Computed values

[r2SCAN+rVV10] tetragonal AuPH₂ (P4₂22): cell volume per atom = 15.4 Å³/atom
[DFT-HSE06] tetragonal YSbO₄ (I4₁/a): computed band gap = 4.39 eV
[r2SCAN+rVV10] elpasolite K₂NaScF₆ (Fm-3m): net magnetization = 0.00 μ_B/atom
[DFT-r2SCAN] rhombohedral K₄MgTe₃O₁₂ (R-3m): D_calc = 4.35 g/cm³, energy above the convex hull of competing phases = 19 meV/atom, cohesive energy Ec = 3.90 eV atom⁻¹
[non-SCC DFTB (tight binding)] cubic BN (F-43m), -0.5% biaxial strain parallel to (001): cell volume per atom = 6.3 Å³/atom; vs measured: unstrained BN (F-43m): volume = 5.91 Å³/atom (diffraction)
[r2SCAN+rVV10] monoclinic SbSI (C2/m): net magnetization = 0.00 μ_B/atom
[DFT-r2SCAN] tetragonal scandium manganese germanide ScMn₂Ge₂ (I4/mmm): E_f = -0.45 eV atom⁻¹
[DFT-r2SCAN] rock salt AgCl, temperature: 300, carriers: holes, doping: 19: hole deformation potential = 3.7 eV, high-frequency dielectric constant used as input to AMSET = 4.6
[DFT-r2SCAN] cubic intermetallic CuGa₂ (Fm-3m): shear modulus = 35 GPa, Young modulus = 93 GPa
[VASP (PBEsol)] synthetic diamond (C) grown at 1100 °C and containing boron impurities at 10^17.4 per cm³: log₁₀ of the valence-band hole concentration in cm⁻³ = 16.28, supersaturation (μ − μ_sat) = -1.02 eV
[r2SCAN+U+rVV10] K2Mn5Cl12 (C2/m) (remark: the magnetic order is undecided): highest magnetic moment on any atom = 4.49 μB, saturation magnetisation μ_0M_s = 0.00 T, FM stabilisation energy against the most favourable competing order = -6 meV per magnetic atom
[DFT-HSE06] trigonal potassium lithium beryllium arsenide KLiBe₂As₂ (P-3m1): computed minimum direct band gap = 2.25 eV
[DFT-r2SCAN] rhombohedral BaLaScHfO₆ (R3): net magnetization = 0.00 μ_B/atom
[DFT-HSE06] B3 BeS: computed band gap = 4.06 eV; vs measured: band gap = 5.5 eV
[r2SCAN, from the Fermi surface] rhombohedral Zr₂NCl₂ (R-3m): direction-averaged plasma frequency = 4.31 eV
[DFT (LDA)] c-BP: ε(0) = 9.4; vs measured: static permittivity = 11 (zincblende, 300 K)
[PBEsol+D3(BJ)] orthorhombic Al₄PAs₃ (Pmm2), +2% biaxial strain parallel to (001): orientationally averaged effective hole mass (harmonic average) = 0.257 m0, E(ε) − E(0) = 5.827 meV/atom, average in-plane stress (tensile positive) = 2.121 GPa
[DFT-PBE] hexagonal intermetallic HfV (P-6m2): cell volume per atom = 18.7 Å³/atom
[DFT-PBE] Pt2B2O (I4/mmm): E_f = -0.91 eV atom⁻¹
[DFT-PBEsol] trigonal scandium aluminum nitride ScAlN₂ (P3m1), -1.5% biaxial strain parallel to (0001): second-order elastic constant C33 = 218.7 GPa, second-order elastic constant C44 = 60.51 GPa, E(ε) − E(0) = 3.728 meV/atom, average in-plane stress (tensile positive) = -3.316 GPa, Poisson's ratio from the Hill-averaged bulk and shear moduli = 0.336, polycrystalline longitudinal sound velocity = 8.705 km s⁻¹
[DFT-PBE] monoclinic sodium aluminum molybdenum oxide NaAlMoO₅ (C2/c): D_calc = 3.62 g/cm³, energy above the convex hull of competing phases = 113 meV/atom, cohesive energy Ec = 5.54 eV atom⁻¹
[DFT-PBE] tetragonal Zn₂SSe (P-4m2), +0.5% biaxial strain parallel to (001): orientationally averaged effective hole mass (harmonic average) = 0.286 m0, E(ε) − E(0) = 0.184 meV/atom, average in-plane stress (tensile positive) = 0.399 GPa
[DFT-PBEsol] RuIrGeTi (P4mm): electronic density of states near the Fermi level (within about 0.2 eV) = 0.763 states/eV per atom, average Fermi velocity = 2.636 10⁵ m/s, Drude plasma energy ħω_p averaged over directions = 3.681 eV, ωp (basal plane) = 4.192 eV, Drude plasma frequency for light polarized along c = 2.347 eV, product of resistivity and electron mean free path, averaged over directions = 11.71 10⁻¹⁶ Ω m²
[DFT-r2SCAN] 12R-Ba₄PrMn₃O₁₂: cell volume per atom = 14.4 Å³/atom; vs measured: volume = 13.85 Å³/atom (diffraction)